Computed values

At the r²SCAN+rVV10 level, C10H10O3 (P-1) shows an E_f of -0.28 eV per atom.
At the r²SCAN+U level, AuNp(PO4)2 (P-1, #2) shows a depth of the opposite-spin VBM below the overall VBM of 0.04 eV and an opposite-spin conduction band edge above the CBM of 0.84 eV.
At the DFT-PBEsol level, CoNi2Ag3Al6 (Pm, #6) shows a net magnetization of 0.02 μ_B/atom.
At the r²SCAN+rVV10 level, Zr5Te4 (I4/m) shows a K_0 of 76 GPa.
At the DFT-PBEsol level, CsZnCdBO3Cl2 (R3) shows an average volume per atom of 24.5 Å3/atom.
According to DFT-PBEsol, Mg3RhO6 (R-3) (remark: doubtful: a missing or small moment may come from starting with too little spin, or none) has a N(E) within ~0.4 eV of E_F of 0.633 states/eV per atom.
At the DFT-r2SCAN level, NaRhF6 (R-3, #148) (-1.6% biaxial strain in the (0001) plane) shows a wavenumber of the lowest-lying optical phonon at the Brillouin zone centre (negative if imaginary) of -873.3 cm⁻¹.
According to r²SCAN+U, ZnNi2O4 (Cm, #8) has a m_e* of 0.98 m_e.
According to r²SCAN+rVV10, K9BiP4S16 (P21212) has a ΔE_hull of 0.0 meV atom⁻¹, an E_coh of 3.53 eV per atom, a density of 2.57 g/cm3 and a formation energy with SOC of -1.044 eV per atom.
According to DFT-r2SCAN, Sr2MnO3 (Immm, #71) has a density of 5.229 g/cm3, an average distance from each atom to its closest neighbor of 2.140 Å, a lattice parameter along the a axis of 3.576 Å, a lattice constant b of 3.894 Å, a lattice parameter c of 12.69 Å and an average Mn-site bond length (4 nearest neighbors) of 1.953 Å.
At the DFT-HSE06 level, Sb on the Nb site (site 2 of 2) in TaNb2MoS8 (P1, #1) (1 in 4) (remark: doubtful: it includes the strain energy of another functional's geometry) shows a substitution energy of 5.40 eV.
When Mg3BN3 (P63/mmc) is measured, the volume is 12.46 Å³/atom (diffraction). At the DFT-PBEsol level, Mg3BN3 (P63/mmc) shows an average volume per atom of 12.4 Å3/atom.
At the DFT-r2SCAN level, Ni2Pd8Ag (C2/m) shows an ω_p of 4.35 eV, an rms electron group velocity at E_F of 3.91 ×10⁵ m/s, a bulk resistivity × electron mean free path of 13.7 ×10⁻¹⁶ Ω m², a smallest intraband plasma frequency of 4.17 eV, a largest principal plasma frequency of 4.58 eV and a ρ × λ (best axis) of 12.9 ×10⁻¹⁶ Ω m².
According to r²SCAN+U, Cs4Co3F10 (P-1, #2) has an elastic stiffness constant C45 of 0.1 GPa, an elastic stiffness constant C46 of 0.0 GPa and an elastic stiffness constant C56 of 0.0 GPa.
According to DFT-HSE06, TiCu2Al (P63/mmc, #194) (remark: doubtful: it includes the strain energy of another functional's geometry) has an E_f of -0.22 eV per atom.
According to DFT-PBEsol, Mg3SnTe4 (P4/mmm, #123) has an average volume per atom of 27.3 Å3/atom.
According to DFT-r2SCAN, WC-type ZrS (P-6m2, #187) has an electron occupation of the 4d subshell per zirconium atom of 3.1, a centre of gravity of the occupied Zr 4d states with respect to the Fermi energy of -3.15 eV, an electron occupation of the 3p subshell per sulfur atom of 4.5 and a centre of gravity of the occupied S 3p states with respect to the Fermi energy of -5.42 eV.
At the HSE06 with spin–orbit coupling level, electrons in Sr3B2N4 (Pm-3m) shows a peak τ-scaled power factor σS²/τ at 300 K of 2.6 ×10¹⁰ W/(m K² s), a peak τ-scaled power factor σS²/τ at 600 K of 7.0 ×10¹⁰ W/(m K² s) and a peak τ-scaled power factor σS²/τ at 900 K of 13 ×10¹⁰ W/(m K² s).
At the PET-OMat-S (machine-learned potential) level, Mg2Sc6Fe3Co (I4mm, #107) shows a K_0 of 68 GPa.
According to r²SCAN+rVV10, WMoSeS3 (P3m1, #156) (at 600 K) has a v_median of heat carriers along the axis of largest κ of 2.5 km s⁻¹ and a median phonon scattering time for heat-carrying modes in the direction of best heat conduction of 25 ps.
According to r²SCAN+U+rVV10 shifted to the HSE06 gap, MnC2O4·3H2O (Pcca, #54) has a n_∞ of 1.54, an optical dielectric constant of 2.36, a 589 nm refractive index of 1.55, a long-wavelength birefringence of 0.104, a Δn(589 nm) of 0.114 and a V_d of 49.
At the DFT-HSE06 level, a randomly mixed alloy of GaPAs (As fraction 0.745) (F-43m, #216) shows a L-point conduction-band edge relative to the valence-band top of 1.90 eV and an E_c(k ≈ (0.85, 0, 0)) − E_VBM of 2.03 eV.
At the r²SCAN with HSE06 band edges level, ReSi on Si(110), with segregated Ge (remark: this method failed its lab check) shows an n-type SBH of 0.56 eV and a p-type SBH of 0.56 eV.
According to DFT-r2SCAN, Cu3AuZn4 (P4/mmm, #123) has a density of states at the Fermi level with spin-orbit coupling of 0.27 per eV per atom.
Measurements on HgI2 (P42/nmc) find a highest zone-centre phonon of 144 cm⁻¹ (red, single crystal, B1g mode; some weaker modes not observed, Raman). According to r²SCAN+rVV10, α-HgI2 (P42/nmc) (remark: without LO-TO splitting) has an ω_max(Γ) of 136 cm⁻¹.
According to r²SCAN with HSE06 band edges, C on N's site in Sr5Ti2N6 (C2/c) (site 8f at 0.21 0.1 0.43) has a zero-phonon energy for electron capture at a centre of charge 0 of 1.33 eV, a Franck–Condon shift for electron capture at charge 0 of 0.54 eV, an average phonon energy ⟨ħω⟩ for electron trapping at a defect of charge 0 of 59 meV, a Huang–Rhys factor (lower bound) for electron capture in the 0 charge state of 9.0, a classical activation energy for non-radiative electron capture by a centre of charge 0 of 0.29 eV and a luminescence peak if a centre of charge 0 captures an electron radiatively of 0.79 eV.
When CaO2 (I4/mmm) is measured, the density is 3.23 g/cm³. At the DFT-r2SCAN level, CaO2 (I4/mmm, #139) shows a ΔE_hull of 80 meV atom⁻¹, an E_coh of 4.67 eV per atom and a density of 3.33 g/cm3.
At the DFT-r2SCAN level, the (130) ordered TiGe0.5Si1.5 surface (C2221, #20) (Ti2GeSi3-terminated, with Ti2GeSi3 beneath) shows a mean in-plane tensile surface stress of 1.2 N/m.
According to DFT-r2SCAN, the (101) Ti4N surface (C2/m, #12) has a specific surface energy of 2.13 J m⁻².
At the DFT-r2SCAN level, N in place of Ge or Si at the interface of CoSi2(001) on Si0.5Ge0.5(001) (0.81×10¹⁴ per cm²) (remark: another sort of site lies lower; the contact is strongly strained; an idealized interface; this method failed its lab check) shows an E_seg (relative to bulk Si0.5Ge0.5) of -2.75 eV and an E_seg (relative to bulk CoSi2) of -4.21 eV.
According to DFT-r2SCAN, the (100) MnFe5 surface (Amm2, #38) (MnFe2-terminated, with 3 Fe beneath and, on the other side, terminated by 3 Fe, with MnFe2 beneath) has an average surface energy of 2.09 J m⁻² and a half the trace of the mean surface stress tensor (tensile positive) of 0.7 N/m.
According to r²SCAN+U+rVV10, MnAs2O4 (P21/c, #14) has an E_exfol of 19.9 meV Å⁻² and an exfoliation energy per unit area without the van der Waals term of 5.5 meV Å⁻².